Simulation summary

| Crystal | Symmetry | System | Theory | Equilibrium volume at 300 K (SCPH, MLIP) [Å^3/atom] | S$_{vib}$ (300 K, SCPH, MLIP) [J/(mol K)] | lab value |
|---|---|---|---|---|---|---|
| SrZnPF | P4/nmm | temperature: 300 | PET-MAD, anharmonic (SCPH), at 300 K, on a structure that the potential relaxed and DFT didn't | 18.39 | 122.0 | volume 18.31 Å³/atom (diffraction) |
| cubic caesium bismuthide (Cs$_{3}$Bi) | Fm$\bar{3}$m | temperature: 300 | PET-OMAD, anharmonic (SCPH), at 300 K (on a structure that the potential relaxed and DFT didn't) | 50.27 | 262.0 | - |
| trigonal CaCuInP$_{2}$ | P3m1 | temperature: 300 | PET-MAD, anharmonic (SCPH), at 300 K, on a structure that the potential relaxed and DFT didn't | 20.93 | 159.0 | - |
| cubic cadmium gallate (CdGa$_{2}$O$_{4}$) | Fd$\bar{3}$m | temperature: 300 | PET-OMAD, anharmonic (SCPH), at 300 K, on a structure that the potential relaxed and DFT didn't | 11.60 | 140.0 | - |
| tetragonal ThMgSbN | P4/nmm | temperature: 300 | PET-MAD, anharmonic (SCPH), at 300 K, on a structure that the potential relaxed and DFT didn't | 22.88 | 128.0 | - |
| Na2Li2Cu2Se3 | I4mm | temperature: 300 | PET-MAD, anharmonic (SCPH), at 300 K, on a structure that the potential relaxed and DFT didn't | 18.92 | 319.5 | - |
| Cs2PdC2 | P-3m1 | temperature: 300 | PET-OMAD, anharmonic (SCPH), at 300 K (on a structure that the potential relaxed and DFT didn't) | 28.83 | 198.0 | volume 29.02 Å³/atom (diffraction) |
| hexagonal NaSnSb | P6$_{3}$mc | temperature: 300 | PET-OMAD, anharmonic (SCPH), at 300 K (on a structure that the potential relaxed and DFT didn't) | 31.64 | 137.7 | - |
| rhombohedral CaAg$_{2}$CdCl$_{6}$ | R$\bar{3}$ | temperature: 300 | PET-OMAD, anharmonic (SCPH), at 300 K (on a structure that the potential relaxed and DFT didn't) | 24.61 | 421 | - |
| cubic Ba$_{2}$CrTaO$_{6}$ | Fm$\bar{3}$m | temperature: 300 | PET-OMat, anharmonic (SCPH), at 300 K, on a structure that the potential relaxed and DFT didn't | 13.74 | 223 | - |
| Li2BaSiSe4 | Ama2 | temperature: 300 | PET-OMAD, anharmonic (SCPH), at 300 K, on a structure that the potential relaxed and DFT didn't | 25.68 | 270.4 | - |
| rhombohedral NaBiCu$_{2}$Cl$_{6}$ | R$\bar{3}$ | temperature: 300 | PET-OMAD, anharmonic (SCPH), at 300 K (on a structure that the potential relaxed and DFT didn't) | 25.43 | 424 | - |
| NaAlSiO4 | I-4 | temperature: 300 | PET-MAD, anharmonic (SCPH), at 300 K, on a structure that the potential relaxed and DFT didn't | 13.52 | 116.2 | NaAlSiO4 (P32): volume 13.44 Å³/atom (300 K, diffraction); NaAlSiO4 (nephelite, P63): standard entropy 29.72 cal/(mol K) (298.15 K) |
| orthorhombic Rb$_{3}$AuGe$_{4}$ | Pmmn | temperature: 300 | PET-OMat, anharmonic (SCPH), at 300 K, on a structure that the potential relaxed and DFT didn't | 35.31 | 402.4 | volume 32.68 Å³/atom (diffraction) |
| tetragonal CsBaP | P4/nmm | temperature: 300 | PET-OMAD, anharmonic (SCPH), at 300 K (on a structure that the potential relaxed and DFT didn't) | 42.14 | 152.7 | - |
| hexagonal ZnWN$_{2}$ | P6$_{3}$mc | temperature: 300 | PET-MAD, anharmonic (SCPH), at 300 K, on a structure that the potential relaxed and DFT didn't | 10.56 | 73.2 | - |